First-principles data

alpha-tin(II) diphosphate [P2₁/c, monoclinic] | r2SCAN | shear modulus 24.2 GPa | elastic modulus (E) 55.3 GPa | ν 0.14 | D_calc 4.02 g cm⁻³ | bulk modulus under hydrostatic loading 22.0 GPa | universal anisotropy index (5G_V/GR + KV/KR − 6) 2.0; vs experimental value: Sn2P2O7 (phase not stated): density 4.009 g/cm³ (amorphous powder)
HfTi₂AlC [P4/mmm, tetragonal] | r2SCAN | shear modulus 94.6 GPa | elastic modulus (E) 237 GPa | ν 0.25 | D_calc 6.70 g cm⁻³ | bulk modulus under hydrostatic loading 159 GPa | universal anisotropy index (5G_V/GR + KV/KR − 6) 0.22
Y₂MnFeO₆ [P2₁/c, monoclinic] | r²SCAN+U | shear modulus 77.6 GPa | ν 0.31 | D_calc 5.65 g cm⁻³ | bulk modulus under hydrostatic loading 179 GPa | universal anisotropy index (5G_V/GR + KV/KR − 6) 0.55 | bulk/shear modulus ratio 2.31
C49 HfSi2 [Cmcm] | r2SCAN | shear modulus 102 GPa | elastic modulus (E) 244 GPa
CaLaNiFeO₆ [Pc, monoclinic] | r²SCAN+U | shear modulus 79 GPa | elastic modulus (E) 205 GPa
CaMgZn₂Ga₂ [P3̄m1, trigonal] | r2SCAN | shear modulus 39.2 GPa | elastic modulus (E) 96.2 GPa | ν 0.23 | D_calc 4.82 g cm⁻³ | bulk modulus under hydrostatic loading 55.8 GPa | universal anisotropy index (5G_V/GR + KV/KR − 6) 0.91
HfTiPd₄Al₂ [P6̄m2, hexagonal] | r2SCAN | shear modulus 49.5 GPa | elastic modulus (E) 135 GPa | ν 0.36 | D_calc 8.99 g cm⁻³ | bulk modulus under hydrostatic loading 164 GPa | universal anisotropy index (5G_V/GR + KV/KR − 6) 0.65
CaFe2O4-type NaRh₂O₄ | r2SCAN | shear modulus 78 GPa | elastic modulus (E) 204 GPa
YScCuZn [F4̄3m, cubic] | r2SCAN | shear modulus 33.4 GPa | elastic modulus (E) 87.5 GPa | ν 0.31 | D_calc 5.52 g cm⁻³ | bulk modulus under hydrostatic loading 77.4 GPa | universal anisotropy index (5G_V/GR + KV/KR − 6) 0.20
Ga₂Cr₇Te₁₆ [R3̄m, rhombohedral] | r²SCAN+D4 | shear modulus 13 GPa | elastic modulus (E) 36 GPa
Ni5Ga2Al [Cmmm] | r2SCAN | shear modulus 79.7 GPa | elastic modulus (E) 210 GPa | ν 0.31 | D_calc 8.35 g cm⁻³ | bulk modulus under hydrostatic loading 189 GPa | universal anisotropy index (5G_V/GR + KV/KR − 6) 1.2
chromium orthoniobate [Pbcn, orthorhombic] | r²SCAN+U | shear modulus 112 GPa | elastic modulus (E) 292 GPa | ν 0.30 | D_calc 5.46 g cm⁻³ | bulk modulus under hydrostatic loading 242 GPa | universal anisotropy index (5G_V/GR + KV/KR − 6) 0.45; vs experimental value: CrNbO4 (alloy, P42/mnm): bulk modulus 180 GPa; CrNbO4 (alloy, P42/mnm): shear modulus 100 GPa, Young's modulus 253 GPa